Laboratory data

- LiNiPO4 (Pnma, Z = 4, powder X-ray diffraction): conventional cell volume (experimental) 274.8 Å³
- Mn2AlB2 (Cmmm, Z = 2, single crystal, 296 K, single-crystal X-ray diffraction): conventional cell volume (experimental) 93.71 Å³
- Cd4Cu7As (Pnnm, Z = 2, 293 K, diffraction): conventional cell volume (experimental) 358.4 Å³
- BaCrO3 (P63/mmc, Z = 6, 295 K, synchrotron powder X-ray diffraction): conventional cell volume (experimental) 375.2 Å³
- Er3InN (Pm-3m, 5 atoms per cell, diffraction): conventional cell volume (experimental) 106.3 Å³
- Zn4B6SeO12 (I-43m, 46 atoms per cell, 180 K, diffraction): conventional cell volume (experimental) 453.3 Å³
- Tl2PtCl6 (K2PtCl6 type (J1_1), Fm-3m, 36 atoms per cell): conventional cell volume (experimental) 935.4 Å³
- HoCrO4 (I41/a, 24 atoms per cell, X-ray powder diffraction): conventional cell volume (experimental) 281.9 Å³